Computed values

Q: What does r2SCANh give for PbO-type FeTe?
A: The computed direct band gap is 1.16 eV.

Task: estimate the HSE06 result for tetragonal CsBa2Al2F11 (space group I4/mmm).
Answer: computed direct band gap 9.60 eV and computed fundamental gap including spin–orbit effects 9.45 eV

In the lab, ZnSiP2 (I-42d) shows a smallest direct gap of 3.03 eV (80 K, thermoreflection).
Q: What does r2SCAN+rVV10 give for chalcopyrite ZnSiP2 (space group I-42d)?
A: The computed direct band gap is 1.49 eV.

Experimentally, Sr2CaWO6 (P21/c) has an optical gap of 3.6 eV (at room temperature, from the onset of optical absorption) and a band gap of 3.51 eV (double perovskite, powder, optical gap quoted from earlier work).
Q: What does HSE06 give for monoclinic Sr2CaWO6?
A: The computed direct band gap is 4.70 eV, the computed fundamental gap including spin–orbit effects is 4.61 eV and the computed min. direct gap (incl. SOC) is 4.66 eV.